At the GGA-PBEsol level, tetragonal Mg2Pt2B in P4/mbm, #127 (wavelength: 633, thickness: 10) shows a chroma C* of 5, a share of sunlight that a flat surface absorbs of 41 %, a transmittance of daylight through a film 10 nm thick of 41 %, a width of the hyperbolic range of photon energy of 0.00 eV and a contrast of the reflectance between polarisations at 633 nm of 42 points.
According to GGA-PBEsol, wurtzite ZnS has a theoretical band gap of 2.16 eV. Measurements on it find a band gap of 3.91 eV (2H, 2 K, gap at Gamma).
According to r2SCAN meta-GGA, Li2RhSi2 in I41/amd has a highest vibration at Γ, without the longitudinal shift of 532 cm⁻¹, a lowest optical vibration of 117 cm⁻¹ and a root-mean-square frequency of the vibrations of 315 cm⁻¹.
At the PET-OMat-S (machine-learned potential) level, beta-Mg2Si (+2.4% uniaxial strain along [111]) shows a volume of 21.8 Å³ per atom. Measurements on unstrained Mg2Si (Fm-3m) find a volume of 21.34 Å³/atom (diffraction).